First-principles data

DFT-r2SCAN gives Zr4GaN2S in P-6m2, hexagonal a theoretical electronic band gap of 0.00 eV.

DFT-r2SCAN predicts that TaMgN2 in I41/amd, tetragonal has a Vzz at the Mg nucleus of 0.93 ×10²¹ V/m², a Mg-site field-gradient asymmetry parameter of 0.00, a magnitude of the Mg quadrupole coupling constant of 4.46 MHz, a highest ν_NQR(Mg) of 1.34 MHz, a Vzz at the Ta nucleus of 9.54 ×10²¹ V/m² and a Ta-site field-gradient asymmetry parameter of 0.00.

MACE-MPA-0+D3(BJ) (machine-learned potential) predicts that NbCsS2 in P-6m2, hexagonal has a softest optical mode frequency at q = 0 (negative if unstable) of 69.79 1/cm.

DFT-r2SCAN gives Sc5C in R-3m, rhombohedral a volume per atom of 21.6 Å³/atom.

DFT-HSE06 gives a neutral O vacancy in LuAlO3 in Pnma (O-rich) a formation enthalpy of 6.81 eV.

DFT-r2SCAN gives Ba3Pb2SbO9 in P-1 an average Bader volume of Ba of 23.2 Å³, an average Bader volume of Pb of 14.3 Å³, an average Bader volume of Sb of 9.2 Å³ and an average Bader volume of O of 14.0 Å³.

DFT-r2SCAN gives CaZn2GaGe in Imm2 a Vzz at the Ca nucleus of 1.09 ×10²¹ V/m², a Ca-site field-gradient asymmetry parameter of 0.13, a magnitude of the Ca quadrupole coupling constant of 1.07 MHz, a highest ν_NQR(Ca) of 0.229 MHz, a Vzz at the Ga nucleus of -4.34 ×10²¹ V/m² and a Ga-site field-gradient asymmetry parameter of 0.94.

DFT-r2SCAN gives NaTiO5P in P21/c, monoclinic a root-mean-square displacement of Na along one axis at 298 K of 0.144 Å, a root-mean-square displacement of Ti along one axis at 298 K of 0.068 Å, a root-mean-square displacement of P along one axis at 298 K of 0.063 Å and a root-mean-square displacement of O along one axis at 298 K of 0.085 Å.

DFT-r2SCAN gives Ca2ZnP2O8 in P-1, triclinic a bulk modulus K of 75 GPa.

DFT-r2SCAN gives a Ti contact to Ga2AsP(001) an interfacial energy of -1.40 J m-2.

r²SCAN+U predicts that Ce2Na2Br7 in Imm2, orthorhombic has an energy above hull (E_hull) of 43 meV atom⁻¹ and a D_calc of 4.54 g/cm^3.

DFT-r2SCAN gives the Cu2SiSe3 (1 0 0) surface in Cmc21, orthorhombic (top layer CuSe, then SiSe, from the bulk band edges) a conduction band minimum below the vacuum level of 3.88 eV.

DFT-r2SCAN predicts that Ir6RhSc in Fm-3m, cubic (remark: metallic, and in good metals electrons carry most of the heat) has a ratio of bulk modulus to shear modulus of 1.64, a longitudinal elastic wave velocity (vl) of 5.49 km s⁻¹, a transverse speed of sound of 3.18 km s⁻¹, an average sound velocity of 3.53 km s⁻¹, a θ_Debye of 431 K and a κL,min of 1.1 W/(m K).

GW (G0W0 from r²SCAN) gives silver pyrosulfate in P-1, triclinic a theoretical electronic band gap of 5.41 eV.

DFT-r2SCAN predicts that AgSnF6 in P-1 (remark: doubtful: two programs disagree under PBEsol) has an a-axis lattice constant of 5.162 Å and a unit-cell parameter b of 5.167 Å. As measured, it has a = 5.204, b = 5.253, c = 5.632 Å (powder, on the paper's own axes).

DFT-r2SCAN gives Al4SrBaO8 in Imm2, orthorhombic a highest lattice vibrational frequency of 961 1/cm, a maximum ωLO(Γ) of 961 1/cm, a mean phonon frequency of 423 1/cm, a Debye temperature ΘD based on the mean phonon frequency ⟨ω⟩ of 811 K, a largest frequency gap in the phonon band structure of 23 1/cm and a zero-point vibrational energy (ZPVE) of 78.6 meV atom⁻¹.